DFT results

Formula  Space group  Functional  Remark  Bulk-to-shear modulus ratio  Longitudinal wave velocity [km/s]  Speed of sound (transverse waves) [km/s]  Average sound velocity [km/s]  Debye temperature θ_D [K]  Minimum lattice thermal conductivity [W/mK]  experimental value
MnPt₃O₆  Cmmm, No. 65  r2SCAN+U  -  2.83  5.46  2.68  3.01  397  1.2  -
Y5Ir4Ge10  P4/mbm  r²SCAN  metallic, and in good metals electrons carry most of the heat  2.12  4.82  2.60  2.90  323  0.78  -
Na₂Fe(SO₄)F₃  P2₁/m, No. 11  r2SCAN+U  -  1.45  4.65  2.78  3.08  397  1.1  -
ordered BaGa₀.₅Al₁.₅  Pmm2, No. 25  r²SCAN  metallic, and in good metals electrons carry most of the heat  1.39  4.44  2.69  2.97  283  0.56  -
Ca₆MgZn₅  Cmmm, No. 65  r²SCAN  metallic, and in good metals electrons carry most of the heat  1.54  4.45  2.62  2.91  294  0.62  -
SrPd2In  P63/mmc  r²SCAN  metallic, and in good metals electrons carry most of the heat  1.95  3.39  1.87  2.09  216  0.48  -
TaVCrRu  P4mm, No. 99  r²SCAN  metallic, and in good metals electrons carry most of the heat  2.34  5.90  3.08  3.44  426  1.2  -
ordered Ge₀.₁₂₅Si₀.₈₇₅O₂  P3₁21, No. 152  r²SCAN  -  0.99  5.76  3.79  4.15  529  1.4  -
Hf₂VPd  P4/mmm, No. 123  r²SCAN  metallic, and in good metals electrons carry most of the heat  2.76  4.15  2.05  2.30  262  0.67  -
La₅IrS₄  I4/m, No. 87  r2SCAN+rVV10  metallic, and in good metals electrons carry most of the heat  2.29  4.33  2.27  2.54  256  0.57  -
Ca4Nb2O9  P21/c  r²SCAN  -  1.83  7.28  4.09  4.55  580  1.6  -
Ca₂Zn₃Al  P6₃/mmc, No. 194  r²SCAN  metallic, and in good metals electrons carry most of the heat  1.28  5.22  3.23  3.56  391  0.89  -
La₂MnZn₃Ge₄  P4̄m2, No. 115  r²SCAN  metallic, and in good metals electrons carry most of the heat  2.11  4.29  2.31  2.58  284  0.68  -
MgNbZn₆  P4/mmm, No. 123  r²SCAN  metallic, and in good metals electrons carry most of the heat  2.59  4.58  2.32  2.60  312  0.83  -
TiAuAl  F4̄3m, No. 216  r²SCAN  -  2.13  5.13  2.76  3.08  346  0.84  -
Sr₂PdCu₄Ge₃  P4̄m2, No. 115  r²SCAN  metallic, and in good metals electrons carry most of the heat  2.49  4.37  2.23  2.50  283  0.71  -
Zr₃NiIr₂ZnIn₂  Amm2, No. 38  r²SCAN  metallic, and in good metals electrons carry most of the heat  2.58  4.68  2.37  2.65  302  0.77  -
C15 SrIr₂  -  r²SCAN  metallic, and in good metals electrons carry most of the heat  2.64  4.19  2.10  2.36  263  0.66  Debye temperature 214 K (cubic Laves phase C15 (MgCu2 type), ceramic, calorimetric, specific heat)
SbP (antimony phosphide)  C2/m, No. 12  r2SCAN+rVV10  metallic, and in good metals electrons carry most of the heat  1.74  3.62  2.07  2.30  228  0.48  -
AgInSeS  Cc, No. 9  r2SCAN+rVV10  -  3.99  3.59  1.56  1.76  177  0.43  -
SrRhPdGa₂  I4̄m2, No. 119  r²SCAN  metallic, and in good metals electrons carry most of the heat  1.89  4.23  2.36  2.62  290  0.69  -
VNi₈  I4/mmm, No. 139  r²SCAN  metallic, and in good metals electrons carry most of the heat  2.15  6.37  3.41  3.81  516  1.5  -
Rb₃ScV₂O₈  P3̄m1, No. 164  r²SCAN  -  1.90  5.01  2.79  3.10  363  0.91  -
Mg₂Cr₃VS₈  R3̄m, No. 166  r²SCAN  -  3.24  6.21  2.91  3.27  365  0.94  -